DFT results

| Crystal | Space group | Theory | Remark | E_form [eV per atom] | experiment |
|---|---|---|---|---|---|
| NiIr2Cu | No. 12 | r²SCAN | - | 0.1 | - |
| ScHf4Ag2B8 | P3m1 | r²SCAN | - | -0.8 | - |
| K6ZnP5 | No. 59 | r2SCAN+rVV10 | - | -0.5 | - |
| BaGe(IO3)6 | No. 146 | r²SCAN | - | -0.7 | - |
| Bi4O4SeCl2 | No. 139 | HSE06 | - | -1.1 | - |
| CuAsTe2 | No. 62 | r2SCAN+rVV10 | - | 0.0 | - |
| Y2ScZnO | No. 123 | r²SCAN | - | -1.4 | - |
| MgMnFe2N | No. 123 | PBEsol | - | -0.2 | - |
| Ca2Cu4GaSi3 | No. 115 | r²SCAN | - | -0.4 | - |
| molybdic anhydride | No. 182 | r²SCAN | - | -2.1 | MoO3 (Pnma): formation enthalpy -180 kcal/mol |
| KZnInSbAs | No. 62 | HSE06+D3 | - | -0.4 | - |
| WPt2S2Se4 | No. 156 | LDA | doubtful: it relaxed to a cell whose proportions differ from the given one's by over 8% | -0.4 | - |
| ZnNi2ZrO5 | No. 7 | r2SCAN+U | - | -2.1 | - |
| aluminum chloride oxide | No. 59 | PET-MAD (a learned potential that was trained on r2SCAN), at its own relaxed structure and not DFT's | - | -2.6 | formation enthalpy -794.8 kJ/mol (powder, 298 K, solution calorimetry) |
| Ag5Br2F5 | No. 2 | r²SCAN | - | -1.0 | - |
| UIrSi3 | I4mm | r²SCAN | - | -0.7 | - |